Calculated properties

rhombohedral intermetallic YCd in R-3m was studied in GGA-PBEsol, where its average linear CTE at 300 K equals 11.71 ppm/K, its Grüneisen γ(300 K) equals 1.363, its C_P(T = 300 K) equals 50.98 J/(mol K) and its 298.15 K entropy equals 92.36 J/(mol K).
rhombohedral MgAl2B6 (magnesium aluminum boride) in R-3m was studied in LDA, where its average linear CTE at 300 K equals 8.090 ppm/K, its Grüneisen γ(300 K) equals 1.512, its C_P(T = 300 K) equals 139.50 J/(mol K) and its 298.15 K entropy equals 96.39 J/(mol K).
Within GGA-PBEsol, Cd2SnSiAs4 in I-4 is found to have an average linear CTE at 300 K of 4.663 ppm/K, a Grüneisen γ(300 K) of 0.565, a C_P(T = 300 K) of 186.88 J/(mol K) and a 298.15 K entropy of 297.44 J/(mol K).
NiPdO2 in I4122 was studied in PET-OMAD-S (machine-learned potential), where its average linear CTE at 300 K equals 5.782 ppm/K, its Grüneisen γ(300 K) equals 1.038, its C_P(T = 300 K) equals 75.88 J/(mol K) and its 298.15 K entropy equals 74.52 J/(mol K).
trigonal intermetallic Ru3TiAl2 in P-3m1 was studied in r²SCAN, where its average linear CTE at 300 K equals 6.972 ppm/K, its Grüneisen γ(300 K) equals 1.720, its C_P(T = 300 K) equals 137.58 J/(mol K) and its 298.15 K entropy equals 152.64 J/(mol K).
Within GGA-PBEsol, Ti3GaC in Pm-3m is found to have an average linear CTE at 300 K of 6.634 ppm/K, a Grüneisen γ(300 K) of 1.331, a C_P(T = 300 K) of 105.40 J/(mol K) and a 298.15 K entropy of 121.55 J/(mol K).
Within GGA-PBEsol, monoclinic Ga3BP4 in Cm is found to have an average linear CTE at 300 K of 4.274 ppm/K, a Grüneisen γ(300 K) of 0.637, a C_P(T = 300 K) of 165.68 J/(mol K) and a 298.15 K entropy of 183.04 J/(mol K).
rock-salt InP in Fm-3m was studied in PET-OMAD-S (machine-learned potential), where its average linear CTE at 300 K equals 16.46 ppm/K, its Grüneisen γ(300 K) equals 2.036, its C_P(T = 300 K) equals 49.16 J/(mol K) and its 298.15 K entropy equals 74.30 J/(mol K). As measured, InP (F-43m) has a Grüneisen parameter of 0.6 (high-temperature value, thermal expansion) and a standard entropy of 59.8 J/(mol K) (298 K). As measured, InP (sphalerite, F-43m) has a linear thermal expansion coefficient of 4.6 10⁻⁶/K (300 K). As measured, InP (zincblende, F-43m) has a heat capacity of 45.2 J/(mol K) (300 K, labelled c_v).
orthorhombic PdPt3S4 (palladium platinum sulfide) in Fmmm was studied in r²SCAN, where its average linear CTE at 300 K equals 4.155 ppm/K, its Grüneisen γ(300 K) equals 0.819, its C_P(T = 300 K) equals 174.08 J/(mol K) and its 298.15 K entropy equals 223.68 J/(mol K).
Within PET-OMAD-S (machine-learned potential), tetragonal Cu2TlGaSe4 (copper thallium gallium selenide) in I-4 is found to have an average linear CTE at 300 K of 9.181 ppm/K, a Grüneisen γ(300 K) of 0.974, a C_P(T = 300 K) of 192.64 J/(mol K) and a 298.15 K entropy of 320.72 J/(mol K).
Within GGA-PBEsol, CsCl-type CoGa is found to have an average linear CTE at 300 K of 11.74 ppm/K, a Grüneisen γ(300 K) of 2.090, a C_P(T = 300 K) of 48.06 J/(mol K) and a 298.15 K entropy of 58.18 J/(mol K).
Within r²SCAN, monoclinic CuInO2 (copper indium oxide) in C2/m is found to have an average linear CTE at 300 K of 3.438 ppm/K, a Grüneisen γ(300 K) of 0.567, a C_P(T = 300 K) of 80.28 J/(mol K) and a 298.15 K entropy of 95.36 J/(mol K).
Within GGA-PBEsol, cubic Ba2ZrGeO6 in Fm-3m is found to have an average linear CTE at 300 K of 8.425 ppm/K, a Grüneisen γ(300 K) of 1.690, a C_P(T = 300 K) of 205.7 J/(mol K) and a 298.15 K entropy of 215.5 J/(mol K).
half-Heusler ScPtBi was studied in r²SCAN, where its average linear CTE at 300 K equals 9.439 ppm/K, its Grüneisen γ(300 K) equals 1.778, its C_P(T = 300 K) equals 72.81 J/(mol K) and its 298.15 K entropy equals 115.14 J/(mol K).
wurtzite GaN in P6_3mc was studied in r²SCAN, where its average linear CTE at 300 K equals 3.477 ppm/K, its Grüneisen γ(300 K) equals 0.804, its C_P(T = 300 K) equals 35.14 J/(mol K) and its 298.15 K entropy equals 32.08 J/(mol K). Experiment gives GaN (P63mc) a linear thermal expansion coefficient of 5.59 10⁻⁶/K (hexagonal), a heat capacity of 36 J/(mol K) and a standard entropy of 36.4 J/(mol K) (at 298 K, by low-temperature heat-capacity calorimetry).
Within r²SCAN, HgF2 in Fm-3m is found to have an average linear CTE at 300 K of 18.90 ppm/K, a C_P(T = 300 K) of 71.46 J/(mol K) and a 298.15 K entropy of 97.41 J/(mol K).
CrVO4-type GaPO4 in Cmcm was studied in r²SCAN, where its average linear CTE at 300 K equals 8.097 ppm/K, its Grüneisen γ(300 K) equals 1.123, its C_P(T = 300 K) equals 96.06 J/(mol K) and its 298.15 K entropy equals 82.56 J/(mol K). As measured, GaPO4 (alpha-quartz type, P3121) has a heat capacity of 92.4 J/(mol K) (single crystal, 298 K). As measured, GaPO4 (high-cristobalite, F-43m) has a linear thermal expansion coefficient of 7.17 10⁻⁶/K (powder, above the low-high cristobalite transition, high-temperature XRD). As measured, GaPO4 (trigonal, P3121) has a standard entropy of 104 J/(mol K).
tetragonal intermetallic Ni2PdSn in P4/mmm was studied in PET-OMAD-S (machine-learned potential), where its average linear CTE at 300 K equals 13.24 ppm/K, its Grüneisen γ(300 K) equals 2.334, its C_P(T = 300 K) equals 97.48 J/(mol K) and its 298.15 K entropy equals 135.92 J/(mol K).
Within PET-OMAD-S (machine-learned potential), tetragonal ordered Mg0.5Zn0.5O in P-4m2 is found to have an average linear CTE at 300 K of 4.429 ppm/K, a Grüneisen γ(300 K) of 0.633, a C_P(T = 300 K) of 38.72 J/(mol K) and a 298.15 K entropy of 38.22 J/(mol K).
luzonite-type In0.25Ga0.75N was studied in r²SCAN, where its average linear CTE at 300 K equals 3.822 ppm/K, its Grüneisen γ(300 K) equals 0.843, its C_P(T = 300 K) equals 36.32 J/(mol K) and its 298.15 K entropy equals 35.30 J/(mol K).
antifluorite Na2Se in Fm-3m was studied in GGA-PBEsol, where its average linear CTE at 300 K equals 26.20 ppm/K, its Grüneisen γ(300 K) equals 1.312, its C_P(T = 300 K) equals 74.04 J/(mol K) and its 298.15 K entropy equals 110.97 J/(mol K).
CsCl-type RuHf was studied in r²SCAN, where its average linear CTE at 300 K equals 6.121 ppm/K, its Grüneisen γ(300 K) equals 1.646, its C_P(T = 300 K) equals 48.10 J/(mol K) and its 298.15 K entropy equals 66.76 J/(mol K).
antifluorite Na2O was studied in GGA-PBEsol, where its average linear CTE at 300 K equals 25.95 ppm/K, its Grüneisen γ(300 K) equals 1.452, its C_P(T = 300 K) equals 69.15 J/(mol K) and its 298.15 K entropy equals 75.09 J/(mol K). Measurements on Na2O (Fm-3m) find a heat capacity of 69.1 J/(mol K) (298 K) and a standard entropy of 72.8 J/(mol K) (298 K).
Within r²SCAN, Mg4PtAu3Sb4 in P-43m is found to have an average linear CTE at 300 K of 13.07 ppm/K, a Grüneisen γ(300 K) of 1.880, a C_P(T = 300 K) of 293.5 J/(mol K) and a 298.15 K entropy of 454.7 J/(mol K).